First-principles data

Within MS2, Ag5IO6 [R-3c] is found to have a V/N of 13.5 Å^3/atom. When it is measured, the volume is 13.63 Å³/atom (diffraction).
Hf15In4Al [P4/mmm] was studied in r2SCAN, where its reflectivity (450 nm) equals 54 %, its reflectivity (550 nm) equals 58 %, its reflectivity (633 nm) equals 65 % and its reflectivity (650 nm) equals 65 %.
Ac2WN4 [C2/m, #12] was studied in r2SCAN, where its ⟨q_Bader⟩(Ac) equals 2.10 e, its ⟨q_Bader⟩(W) equals 2.33 e and its ⟨q_Bader⟩(N) equals -1.63 e.
Within r2SCAN, Ca3Y2Mg4 [P-3m1, #164] is found to have a real permittivity ε′ at 633 nm of -4.9 and an absorptive part ε2 of the complex permittivity for 633 nm light of 9.9.
P42/ncm AuBr(001) on Fd-3m Ge(100) was studied in r²SCAN+rVV10, where its interfacial work of separation equals 0.31 J/m2, its shortest distance across the interface equals 3.04 angstrom and its interface dipole Δ equals -0.45 eV.
AgTaTeO6 [P-31c, #163] was studied in HSE06, where its theoretical band gap equals 2.29 eV.
Within r2SCAN, Ce2Ir3Ge5 [Ibam, #72] is found to have a Ce 5d orbital occupancy per atom of 2.3, a Ce 5d-band center vs. EF (occupied states) of -2.95 eV, a Ce 4f orbital occupancy per atom of 1.1, a Ce 4f-band center vs. EF (occupied states) of -0.42 eV, an Ir 5d orbital occupancy per atom of 8.0 and an Ir 5d-band center vs. EF (occupied states) of -3.20 eV.
Ge3Se2S [C2/m, #12] was studied in HSE06 + SOC, where its intrinsic thermopower at 300 K with a scattering rate proportional to the density of states equals 260 μV/K, its intrinsic thermopower at 600 K with a scattering rate proportional to the density of states equals 174 μV/K and its intrinsic thermopower at 900 K with a scattering rate proportional to the density of states equals 137 μV/K.
Mg2Cu4Zn3 [C2/m, #12] was studied in r2SCAN, where its free-carrier plasma frequency equals 7.88 eV, its root-mean-square Fermi velocity equals 11.6 ×10⁵ m/s, its figure of merit ρ0λ equals 9.45 ×10⁻¹⁶ Ω m², its ωp,min equals 7.43 eV, its plasma frequency along the direction where it is highest equals 8.24 eV and its resistivity × MFP along the best axis equals 8.67 ×10⁻¹⁶ Ω m².
Within r²SCAN+D3(BJ), stannane [I-43m, #217] (remark: doubtful: two programs disagree under rev-vdW-DF2) is found to have a theoretical band gap of 5.99 eV.
Within r2SCAN, Ni2In-type CaF2 [P63/mmc] (remark: elastically unstable) is found to have an elastic stiffness constant C11 of 108 GPa, an elastic stiffness constant C12 of 192 GPa, an elastic stiffness constant C13 of 53.7 GPa, an elastic stiffness constant C33 of 67.8 GPa and an elastic stiffness constant C44 of 48.6 GPa.
Within r²SCAN+rVV10, Ba3Pd2Sb4 [C2/m, #12] is found to have a mean Ba Bader volume of 28.1 Å^3, a mean Pd Bader volume of 24.1 Å^3 and a mean Sb Bader volume of 34.8 Å^3.